1. K2SiP2 (#72): r2SCAN with spin–orbit coupling undoped Seebeck coefficient with scattering by density of states (900 K) -350 μV/K
2. gallium(III) nitride, magnesium–scandium defect pair (Mg_Ga–Sc_Ga): HSE06 net spin moment (charge 0) 1 μB, net spin moment (charge -1) 0 μB
3. Er2Ir3Si (erbium iridium silicide) (#166): Meep, on r2SCAN contrast of the mask's dense lines 97.2 %, mask's difference in best focus between two pitches 5.6 nm
4. columbite-type stannic oxide (110): r2SCAN surface ionization energy 7.47 eV; vs experiment: SnO2 (P42/mnm): surface ionisation energy = 8.6 eV
5. C2H14N6O6P2Zn (#43): r2SCAN+rVV10 electron mass (along b) 0.91 m_e, electron mass (along c) 0.94 m_e, electron mass (along a) 2.6 m_e
6. intermetallic NbNiRhGa (#119): r2SCAN quadrupole coupling size (Ni) 15.4 MHz, highest NQR line (Ni) 7.72 MHz, field gradient Vzz (Rh) -2.87 ×10²¹ V/m², field gradient's asymmetry (Rh) 0.00, field gradient Vzz (Ga) 4.97 ×10²¹ V/m², field gradient's asymmetry (Ga) 0.00
7. intermetallic Ba2ZnBi2 (#72), carbon incorporated on the bismuth sublattice (C_Bi), Δμ at the growth limit of lowest defect ΔH_f: r2SCAN+rVV10 with HSE06 band edges (remark: further charges may be stable) formation energy with Fermi level at valence band top (charge +1) 3.93 eV, formation energy with Fermi level at valence band top (charge -1) 4.04 eV
8. intermetallic Y2Ag3Zn (#25): r2SCAN colour CIELAB (L*) 87, colour CIELAB (a*) -3, colour CIELAB (b*) 19, colour CIELAB (C*) 19
9. RbCeAgSe3 (rubidium cerium silver selenide) (#63): r2SCAN+rVV10 field gradient Vzz (Ce) 6.49 ×10²¹ V/m², field gradient's asymmetry (Ce) 0.68
10. MoNi5 (P-62m), (10-10) surface, 11.3 Å film: PET-OMat-S (machine-learned potential) surface energy 2.44 J/m2
11. C10H9N3O3 (P-1): HSE06 calculated band gap 4.01 eV
12. monoclinic Ba2CoSi2O7 (110), outermost layer O, subsurface O and Si: r2SCAN+U outer atoms move out from slab middle (O) -0.41 Å
13. LaPd2Ge2 (lanthanum palladium germanide) (#139): r2SCAN electron phonon coupling lambda 0.67, three lowest branches share of lambda 51 %, superconducting temperature 2.2 K, superconducting temperature anisotropic 2.4 K, superconducting temperature by McMillan's formula 2.4 K, superconducting temperature by Allen and Dynes formula 2.5 K; vs experiment: electron–phonon coupling constant = 0.45 (polycrystal, by McMillan's formula, McMillan formula from Tc and calorimetric Debye temperature), superconducting temperature = 1.1 K (at the onset of the transition, from the heat capacity, on a polycrystal)
14. CsRuCl6 (cesium ruthenium chloride) (#166): r2SCAN+rVV10 mean Bader charge (Cs) 0.89 e, mean Bader charge (Ru) 1.59 e, mean Bader charge (Cl) -0.41 e
15. Ag2GaBS4 (I-4), holes: HSE06 with spin–orbit coupling highest power factor over relaxation time (300 K) 21 ×10¹⁰ W/(m K² s), highest power factor over relaxation time (600 K) 51 ×10¹⁰ W/(m K² s), highest power factor over relaxation time (900 K) 64 ×10¹⁰ W/(m K² s)
16. silver bismuth disulfide (#166), fluorine incorporated on the sulfur sublattice (F_S), Δμ at the growth limit of lowest defect ΔH_f: r2SCAN with HSE06 band edges (remark: further charges may be stable) formation energy with Fermi level at valence band top (charge +1) 0.15 eV, formation energy with Fermi level at valence band top (charge -1) 2.18 eV